{"formula": "Pt6ScY", "sg": "P4/mmm", "xc": "DFT (r2SCAN)", "minimum Pt–Pt interatomic distance [Å]": 2.80, "shortest Sc–Pt bond length [Å]": 2.80, "shortest Y–Pt bond length [Å]": 2.86}
{"formula": "V6BaK4O18", "sg": "R3c", "xc": "r²SCAN shifted to the HSE06 gap", "direct absorption onset at α = 1 μm⁻¹ [eV]": 4.65, "computed absorption onset relative to the band gap [eV]": 0.02, "direct absorption onset at α = 10 μm⁻¹ [eV]": 4.73, "direct optical absorption coefficient α at λ = 589 nm [per μm]": 0.00, "ideal solar cell efficiency for a 0.5 μm thick absorber with direct absorption only [%]": 0.0}
{"formula": "Y2BaK7B15O30", "sg": "R32", "case": "B-site Be, Wyckoff 9d, x = 0.75, y = 0, z = 0", "xc": "DD-RSH-CAM", "remark": "further charges may be stable", "trap level Et − Ev (0/-) [eV]": 3.33, "trap depth Ec − Et (0/-) [eV]": 5.74}
{"formula": "MgNaRb2F6", "sg": "Fm-3m", "xc": "PET-MAD-S 1.6 (machine-learned potential)", "lowest q = 0 optical phonon frequency ν_opt (minus sign if imaginary) [cm^-1]": 70.37}
{"formula": "Be3NiO", "sg": "P-4m2", "xc": "DFT (r2SCAN)", "enthalpy of formation [eV atom⁻¹]": -1.3}
{"formula": "CuO", "sg": "Pm-3m", "xc": "r²SCAN+U", "mean atomic volume [Å^3/atom]": 10, "experimental value": "CuO (C2/c): volume 10.11 Å³/atom (diffraction)"}
{"formula": "CoRu3Al4", "sg": "I4/mmm", "xc": "DFT (r2SCAN)", "bulk modulus B0 [GPa]": 195}
{"formula": "interface of Al0.875Ga0.125As0.8125P0.1875 with Al0.1875Ga0.8125As0.625P0.375, coherently strained to (001)-oriented GaAs", "xc": "HSE06+SOC", "conduction-band offset (second layer minus the first layer) [eV]": 0.226, "valence-band offset (first layer minus the second layer) [eV]": -0.354, "computed energy gap of the first layer [eV]": 1.949, "computed energy gap of the second layer [eV]": 1.820}
{"formula": "Nb3YS6", "sg": "P63/mcm", "xc": "DFT (r2SCAN)", "√⟨u²⟩ per Cartesian component for Y at 0 K [Å]": 0.039, "√⟨u²⟩ per Cartesian component for Nb at 0 K [Å]": 0.032, "√⟨u²⟩ per Cartesian component for S at 0 K [Å]": 0.045}
{"formula": "AlInP2(112) [zincblende (110)]/CuAlSe2(110) interface, coincidence cell 2", "xc": "r²SCAN+rVV10 with HSE06 band edges", "remark": "not checked against measurements", "valence-band offset (film minus the substrate) [eV]": 0.08, "conduction-band offset (film minus the substrate) [eV]": -0.05}
{"formula": "AgDyTe2", "sg": "P-421m", "case": "n-type conduction", "xc": "r²SCAN+SOC", "remark": "The undoped crystal's own electrons and holes change the coefficient by 10 μV/K or more up to 10¹⁸ per cm³ at 900 K, and the second set's often at heavier doping and lower temperature too. Those values hang on the gap, and on giving electrons and holes the same relaxation time. r2SCAN usually makes a gap too narrow. In the DFT code and without spin-orbit coupling, HSE06 gives these bands a gap of 1.42 eV", "maximum PF/τ at 300 K with a Seebeck coefficient of at least 100 μV/K in magnitude [×10¹⁰ W/(m K² s)]": 8.5, "maximum PF/τ at 600 K with a Seebeck coefficient of at least 100 μV/K in magnitude [×10¹⁰ W/(m K² s)]": 34}
{"formula": "SnPd2Mg2", "sg": "P4/mbm", "case": "Mössbauer hyperfine parameters of 119Sn", "xc": "DFT (r2SCAN)", "Sn isomer shift relative to CaSnO3 or SnO2 [mm/s]": 1.98, "electric quadrupole splitting at the tin nucleus [mm/s]": -1.28, "electric field gradient Vzz at Sn [×10²¹ V/m²]": 15.5, "electric field gradient asymmetry η at the tin nucleus": 0.00}
{"formula": "ScCrTe4", "sg": "Imma", "xc": "r²SCAN+rVV10", "max. atomic-sphere spin moment ms [Bohr magnetons]": 3.05, "energy of the lowest competing magnetic order relative to the lowest altermagnetic order [meV per magnetic atom]": -60}
{"formula": "HfInAgS3", "sg": "Cmcm", "xc": "DFT (r2SCAN)", "m*h,a [m_0]": 0.35, "effective hole mass along the crystallographic c axis [m_0]": 0.45, "hole eff. mass (b direction) [m_0]": 0.82}
{"formula": "SnZrCaBaO6", "sg": "F-43m", "xc": "DFT (r2SCAN)", "electric field gradient Vzz at Ba [×10²¹ V/m²]": 0.00, "electric field gradient Vzz at Ca [×10²¹ V/m²]": 0.00, "electric field gradient Vzz at Zr [×10²¹ V/m²]": 0.00, "electric field gradient Vzz at Sn [×10²¹ V/m²]": 0.00, "electric field gradient Vzz at O [×10²¹ V/m²]": 3.58, "electric field gradient asymmetry η at the oxygen nucleus": 0.75}
{"formula": "C3H5N7O7", "sg": "Pc", "xc": "r²SCAN+rVV10", "energy above hull (E_hull) [meV atom⁻¹]": 700, "cohesive energy [eV atom⁻¹]": 4.14, "crystal density [g/cm3]": 1.98}